First-principles data

Task: estimate the DFT (PBEsol) result for tetragonal hafnium dihydride (HfH2).
Answer: softest optical mode frequency at q = 0 (negative if unstable) 1091 cm⁻¹, direction-averaged CLTE at room temperature 5.466 ppm/°C, Grüneisen parameter at room temperature 1.331, C_p at room temperature 29.478 J/(mol K) and third-law entropy at 298.15 K 40.86 J/(mol K)

Q: What does a learned potential, harmonic, on a structure that the potential relaxed and DFT didn't give for AlAuGeSe4 [Pc] (element: Au)?
A: The upper-to-lower edge frequency ratio of the lowest phonon band gap (machine-learning potential, 1 if no gap) is 1.21, the zero-point energy from a machine-learned potential is 31.8 meV/atom, the MLIP vibrational entropy S_vib at 298 K is 262.5 J/(mol K), the MLIP-predicted mean gold phonon frequency is 50 cm⁻¹ and the one-dimensional root-mean-square displacement of gold at 298 K (MLIP) is 0.219 Å.

Task: estimate the PBEsol, quasi-harmonic to first order, at constant pressure result for TlHo [Pm-3m].
Answer: C_p at room temperature (PBEsol) 51.8 J/(mol K)

As measured, GaP0.5As0.5 (alloy, F-43m) has a linear thermal expansion coefficient of 5.91 10⁻⁶/K (lattice constant measurements).
Task: estimate the DFT (PBEsol) result for chalcopyrite Ga2PAs [I-42d].
Answer: softest optical mode frequency at q = 0 (negative if unstable) 82.58 cm⁻¹, direction-averaged CLTE at room temperature 5.204 ppm/°C, Grüneisen parameter at room temperature 0.683, C_p at room temperature 90.48 J/(mol K) and third-law entropy at 298.15 K 119.12 J/(mol K)

Task: estimate the PET-OMAD-S (machine-learned potential) result for Zn2SeTe [R3m].
Answer: softest optical mode frequency at q = 0 (negative if unstable) 43.50 cm⁻¹, direction-averaged CLTE at room temperature 8.939 ppm/°C, linear thermal expansivity normal to the c-axis at room temperature 5.471 ppm/°C, linear thermal expansion coefficient parallel to the c axis at room temperature 15.88 ppm/°C, Grüneisen parameter at room temperature 0.926 and C_p at room temperature 96.24 J/(mol K)

As measured, BeTe (F-43m) has a linear thermal expansion coefficient of 7.66 10⁻⁶/K (300 K, handbook value).
Q: What does DFT (PBEsol) give for BeTe [F-43m]?
A: The direction-averaged CLTE at room temperature is 7.366 ppm/°C, the Grüneisen parameter at room temperature is 0.864, the C_p at room temperature is 41.30 J/(mol K) and the third-law entropy at 298.15 K is 52.70 J/(mol K).

Task: estimate the DFT (PBEsol) result for chalcopyrite silver aluminium sulfide (AgAlS2).
Answer: softest optical mode frequency at q = 0 (negative if unstable) 34.82 cm⁻¹, direction-averaged CLTE at room temperature 4.434 ppm/°C, Grüneisen parameter at room temperature 0.562, C_p at room temperature 87.92 J/(mol K) and third-law entropy at 298.15 K 124.72 J/(mol K)

Q: What does PET-MAD, harmonic (on a structure that the potential relaxed and DFT didn't) give for PbIr2Li7 [Cmmm] (element: Li)?
A: The upper-to-lower edge frequency ratio of the lowest phonon band gap (machine-learning potential, 1 if no gap) is 1, the zero-point energy from a machine-learned potential is 45.8 meV/atom, the MLIP vibrational entropy S_vib at 298 K is 278 J/(mol K), the harmonic vibrational heat capacity at T = 298 K using a machine-learning force field (MLFF) is 217 J/(mol K), the MLIP-predicted mean lithium phonon frequency is 309 cm⁻¹ and the one-dimensional root-mean-square displacement of lithium at 298 K (MLIP) is 0.155 Å.

Task: estimate the PET-OMAD-S (machine-learned potential) result for Ti3ZrN4 [Pm-3m].
Answer: direction-averaged CLTE at room temperature 7.337 ppm/°C, Grüneisen parameter at room temperature 1.768, C_p at room temperature 152.96 J/(mol K) and third-law entropy at 298.15 K 134.32 J/(mol K)

Task: estimate the r2SCAN, harmonic result for Zn3Rh2Y [Pma2] (element: Y).
Answer: upper-to-lower edge frequency ratio of the lowest phonon band gap (r2SCAN, 1 if no gap) 1, r2SCAN-calculated energy of zero-point motion 27.7 meV/atom, r2SCAN vibrational entropy at 298 K 219.0 J/(mol K), average vibrational frequency of Y (r2SCAN) 109 cm⁻¹, ⟨F⟩_Y (r²SCAN) 74 N/m and single-axis r.m.s. atomic displacement √⟨u²⟩ of Y at T = 0 K (r2SCAN meta-GGA) 0.0468 Å

When TiO2 (I41/amd) is measured, the linear thermal expansion coefficient is 10.2 10⁻⁶/K (anatase, polycrystal), the heat capacity is 55.3 J/(mol K) (anatase, 298.15 K) and the standard entropy is 49.92 J/(mol K) (anatase, 298 K). When TiO2 (rutile, P42/mnm) is measured, the Grüneisen parameter is 1.72 (298 K, thermal, from Hill average bulk modulus, ultrasonic pulse).
Q: What does DFT (PBEsol) give for anatase titania (TiO2) [I41/amd]?
A: The direction-averaged CLTE at room temperature is 4.737 ppm/°C, the Grüneisen parameter at room temperature is 0.935, the C_p at room temperature is 56.19 J/(mol K) and the third-law entropy at 298.15 K is 51.69 J/(mol K).

Q: What does r2SCAN, harmonic, at constant volume give for Al2ZnZr [P4/mmm]?
A: The r²SCAN-calculated harmonic lattice heat capacity C_v at 298 K is 90.4 J/(mol K).

Measurements on K2S (Fm-3m) find a heat capacity of 74.68 J/(mol K) (298.15 K).
Task: estimate the DFT-LDA result for antifluorite potassium sulphide (K2S).
Answer: direction-averaged CLTE at room temperature 22.90 ppm/°C, Grüneisen parameter at room temperature 1.264, C_p at room temperature 73.92 J/(mol K) and third-law entropy at 298.15 K 114.09 J/(mol K)

Task: estimate the PET-MAD, harmonic, at constant volume, on a structure that the potential relaxed and DFT didn't result for Ni4YB [P6/mmm].
Answer: harmonic vibrational heat capacity at T = 298 K using a machine-learning force field (MLFF) 130.8 J/(mol K)

Q: What does r2SCAN, harmonic give for ThZr2B6 [P6/mmm]?
A: The upper-to-lower edge frequency ratio of the lowest phonon band gap (r2SCAN, 1 if no gap) is 1.33, the r2SCAN-calculated energy of zero-point motion is 83.5 meV/atom and the r2SCAN vibrational entropy at 298 K is 126.9 J/(mol K).

Q: What does PBEsol, quasi-harmonic to first order, at constant pressure give for Heusler AlNi2Sc?
A: The C_p at room temperature (PBEsol) is 95.2 J/(mol K).

When MgTi2O5 (Cmcm) is measured, the heat capacity is 146.65 J/(mol K) (298 K).
Q: What does PET-OMat, quasi-harmonic to first order, at constant pressure, on a structure that the potential relaxed and DFT didn't give for magnesium dititanate (MgTi2O5) [Cmcm]?
A: The molar heat capacity C_p at room temperature using a machine-learning force field is 152.8 J/(mol K).

Q: What does PBEsol, harmonic give for Ga2BaPo4 [I422]?
A: The maximum phonon frequency (PBEsol) is 200 cm⁻¹, the PBEsol frequency of the most unstable phonon mode (negative, or 0 if no mode is unstable) is 0 cm⁻¹, the PBEsol frequency of the lowest zone-center optical mode (imaginary shown as negative) is 16 cm⁻¹, the PBEsol harmonic phonon heat capacity C_V at 298 K is 170.8 J/(mol K), the normalized first moment of the Ba partial phonon DOS (PBEsol) is 74 cm⁻¹ and the PBEsol rms displacement of Ba along one axis at 298 K is 0.146 Å.

Q: What does harmonic phonons (r2SCAN+U, with PBEsol+U's Born charges) give for Li10Ni2Mn3O15 [C2/m]?
A: The upper limit over lower limit of the lowest-frequency gap in the r2SCAN+U phonon spectrum (set to 1 without a gap) is 1, the E_ZPE (r²SCAN+U) is 78.5 meV/atom, the vibrational contribution to the entropy at T = 298 K from r2SCAN with a Hubbard U correction is 393 J/(mol K) and the vibrational heat capacity C_v at 298 K from r2SCAN+U harmonic phonons is 531 J/(mol K).

Task: estimate the PBEsol, harmonic, at constant volume result for RbAc2CuSeS3 [Cmcm] (element: Cu).
Answer: PBEsol harmonic phonon heat capacity C_V at 298 K 190.4 J/(mol K)

Q: What does PBEsol, harmonic, at constant volume give for BiAg5Se4 [Cmc21]?
A: The PBEsol harmonic phonon heat capacity C_V at 298 K is 243 J/(mol K).

Task: estimate the DFT (PBEsol) result for PdLi [P-6m2].
Answer: third-law entropy at 298.15 K 54.92 J/(mol K)

In the lab, AgLaSb2 (P4/nmm) shows a linear thermal expansion coefficient of 15 10⁻⁶/K (single crystal, 300 K, capacitive dilatometry of Bud'ko et al.).
Task: estimate the DFT (PBEsol) result for AgLaSb2 [P4/nmm].
Answer: softest optical mode frequency at q = 0 (negative if unstable) 54.46 cm⁻¹, direction-averaged CLTE at room temperature 13.64 ppm/°C, Grüneisen parameter at room temperature 1.763, C_p at room temperature 100.40 J/(mol K) and third-law entropy at 298.15 K 176.56 J/(mol K)

Q: What does DFT (PBEsol) give for InBP2 [R3m]?
A: The softest optical mode frequency at q = 0 (negative if unstable) is 81.13 cm⁻¹, the direction-averaged CLTE at room temperature is 5.025 ppm/°C, the linear thermal expansivity normal to the c-axis at room temperature is 5.017 ppm/°C, the linear thermal expansion coefficient parallel to the c axis at room temperature is 5.042 ppm/°C, the Grüneisen parameter at room temperature is 0.643 and the C_p at room temperature is 82.20 J/(mol K).

Q: What does PBEsol, quasi-harmonic to first order, at constant pressure give for TaTiSr2O6 [I4/m]?
A: The C_p at room temperature (PBEsol) is 206 J/(mol K).

Measurements on RbCl (Fm-3m) find a linear thermal expansion coefficient of 35.4 10⁻⁶/K (300 K), a Grüneisen parameter of 1.609 (rock salt, 295 K), a heat capacity of 51.2 J/(mol K) (298 K) and a standard entropy of 95.9 J/(mol K) (298.15 K, evaluated compilation).
Task: estimate the PET-OMAD-S (machine-learned potential) result for rock-salt RbCl [Fm-3m].
Answer: direction-averaged CLTE at room temperature 37.81 ppm/°C, Grüneisen parameter at room temperature 1.581, C_p at room temperature 51.66 J/(mol K) and third-law entropy at 298.15 K 95.96 J/(mol K)

Task: estimate the PBEsol, quasi-harmonic to first order, at constant pressure, with the electrons' part, if any result for PbTl4RhPr [P4/mmm].
Answer: C_p at room temperature (PBEsol) 179.9 J/(mol K)

Q: What does a learned potential, harmonic, at constant volume, on a structure that the potential relaxed and DFT didn't give for NaLiAl2Se4 [I-4]?
A: The harmonic vibrational heat capacity at T = 298 K using a machine-learning force field (MLFF) is 180.0 J/(mol K).

Q: What does a learned potential, harmonic, at constant volume, on a structure that the potential relaxed and DFT didn't give for InS2H [Pmn21]?
A: The harmonic vibrational heat capacity at T = 298 K using a machine-learning force field (MLFF) is 77.6 J/(mol K).

Task: estimate the a learned potential, harmonic, at constant volume, on a structure that the potential relaxed and DFT didn't result for IrKTe2 [P-3m1] (element: Te).
Answer: harmonic vibrational heat capacity at T = 298 K using a machine-learning force field (MLFF) 96.0 J/(mol K)

Q: What does PBEsol, harmonic give for AlLiCs2Cl6 [Fm-3m]?
A: The PBEsol first phonon gap edge ratio (upper/lower, 1 if gapless) is 1.23, the harmonic ZPVE at the GGA-PBEsol level is 27.2 meV/atom, the vibrational entropy at 298 K (PBEsol) is 386 J/(mol K), the PBEsol harmonic phonon heat capacity C_V at 298 K is 237 J/(mol K) and the wavenumber of the octahedral tilting phonon calculated with the PBEsol functional (negative when imaginary) is 75 cm⁻¹.

Task: estimate the PBEsol, quasi-harmonic to first order, at constant pressure result for beta′-AlTiNi2.
Answer: C_p at room temperature (PBEsol) 95.2 J/(mol K)